How well do first-principles methods describe Sr2IrO4 (I41/acd)?

### Direct gap
| source | value | notes |
|---|---|---|
| HSE | 1.10 eV | calculated |
| experiment | 0.43 eV | smallest direct gap, layered perovskite, K2NiF4-derived, single crystal, 10 K, spectroscopic ellipsometry |

### Net moment
| source | value | notes |
|---|---|---|
| r²SCAN | 0.141 μB/atom | calculated |
| experiment | 0.02 μB | saturation moment per atom, weak ferromagnetic net moment from canted spins |
| experiment | 0.0071 μB | saturation moment per atom, polycrystal, 5 K, weak ferromagnet, value at 70 kOe, magnetometry |

### Bulk modulus
| source | value | notes |
|---|---|---|
| r²SCAN | 142 GPa | calculated |
| r²SCAN+rVV10 | 148 GPa | calculated |
| experiment | 162 GPa | 20 K, synchrotron powder XRD in a diamond anvil cell with helium |

### Band gap
| source | value | notes |
|---|---|---|
| r²SCAN+rVV10 | 0.00 eV | calculated |
| r²SCAN | 0.00 eV | calculated |
| HSE | 0.92 eV | calculated |
| experiment | 0.24 eV | - |
| experiment | 0.41 eV | K2NiF4-type layered perovskite, single crystal, 10 K, reflectance spectroscopy with Kramers-Kronig analysis |
| experiment | 0.62 eV | approximate value |
| experiment | 0.3 eV | optical gap, 298 K, approximate value, optical conductivity |

### Highest zone-center phonon (calculated without LO-TO splitting)
| source | value | notes |
|---|---|---|
| r²SCAN | 702 cm⁻¹ | calculated |
| experiment | 693 cm⁻¹ | layered perovskite (Ruddlesden-Popper n=1), single crystal, 50 K, Raman scattering |

### Lattice thermal conductivity at 300 K
| source | value | notes |
|---|---|---|
| r²SCAN | 3.2 W/(m K) | calculated |
| experiment | 2 W/(m K) | thermal conductivity, polycrystal, 295 K, PPMS thermal transport option |